Simulation summary

| Compound | Symmetry | System | Functional | Remark | Result | experimental value |
|---|---|---|---|---|---|---|
| W2K4OCl10 | #139 | - | HSE | - | sizes of the largest moments within atomic spheres (W) 0.79 μB; sizes of the largest moments within atomic spheres (O) 0.20 μB | - |
| hcp Ru | - | - | vdW-DF-cx | - | density of states within about 0.2 eV of the Fermi level 0.801 states/eV per atom; mean Fermi velocity 6.547 10⁵ m/s | - |
| silver mercury sulfide AgHgS | #12 | (112) surface plane | r²SCAN | perhaps lowered by a distortion | surface energy 0.3 J/m2 | - |
| Ga0.5Al0.5N | #186 | random substitutional alloy | r²SCAN | - | mixing energy 4.2 meV/atom; interaction parameter 0.033 eV per shared site; density 4.76 g/cm³; volume above Vegard's law 0.1 % | - |
| V2MoRu3 intermetallic | #123 | (101) surface plane, 11.1-Å-thick slab | r²SCAN | - | work function 4.0 eV | - |
| AlCsSiO4 | #33 | - | r²SCAN | - | electron mass (along b) 0.43 m_e; electron mass (along c) 0.44 m_e; electron mass (along a) 0.46 m_e | - |
| Ti2SiC | P63/mmc | (10-10) surface | r²SCAN | - | work function 4.1 eV | - |
| cadmium zinc oxide Cd3ZnO4 | #65 | - | r²SCAN | - | r2SCAN gap without the coupling 0.10 eV | Cd3ZnO4 (alloy, Fm-3m): optical gap 2.8 eV |
| cadmium hafnium oxide CdHfO3 | #148 | ε_biax = +2.4% in the (10-10) plane | HSE | - | volume 14 Å³/atom | - |
| tin germanide SnGe7 | #215 | - | r²SCAN | - | interband ε2 (0.5 eV) 3.3; interband ε2 (0.75 eV) 3.4; interband ε2 (1 eV) 3.7; interband ε2 (1.25 eV) 5.4; interband ε2 (1.5 eV) 13; interband ε2 (2 eV) 15 | - |
| cesium rubidium manganese bromide CsRbMnBr4 | #11 | - | r2SCAN+U+rVV10 | - | energy above hull 28 meV/atom; density 3.87 g/cm³ | - |
| NiS3O9 | #9 | - | HSE | - | calculated band gap 3.6 eV | - |
| CuAu-ordered CuInS2 | P-4m2 | V on Cu's site | r2SCAN with HSE06 band edges | further charges may be stable | unpaired electrons (charge +2) 2; unpaired electrons (charge +1) 3 | - |
| GaAlAg4B2S8 | #5 | - | MACE-MPA-0 (machine-learned potential) | - | volume 19 Å³/atom | - |
| Pd8Ga2Se | C2/m | - | r²SCAN | - | bulk modulus 149 GPa | - |
| AgZn5 intermetallic | #65 | ε_biax = -2.4% in the (001) plane | r²SCAN | doubtful | energy relative to the unstrained cell 7.501 meV/atom | - |